First-principles data

r2SCAN+rVV10 gives C15H20Cl2SiZr (P-1, triclinic) a cell volume per atom of 10.4 A^3/atom.

r2SCAN gives ScZr3C (Pm-3m, cubic) a cell volume per atom of 20.0 A^3/atom.

r2SCAN gives ordered Mg0.5Zn0.5Ga (P4/mmm, tetragonal) a cell volume per atom of 16.9 A^3/atom.

r2SCAN predicts that Mg2PdH4 (I4/mmm, tetragonal) has a cell volume per atom of 9.0 A^3/atom.

vdW-DF3-opt2 gives SrTa2O6 (Pnma) a cell volume per atom of 13.2 A^3/atom. In the lab, it shows a volume of 13.12 Å³/atom (diffraction).

PET-OMat-S (machine-learned potential) gives InGaAlAs3 (Pmm2, orthorhombic) a cell volume per atom of 25.5 A^3/atom.

r2SCAN+rVV10 predicts that Rb2KTaSe4 (I-42m, tetragonal) has a cell volume per atom of 33.7 A^3/atom.

PBEsol gives HfZrTi4 (Immm, orthorhombic) a cell volume per atom of 18.5 A^3/atom.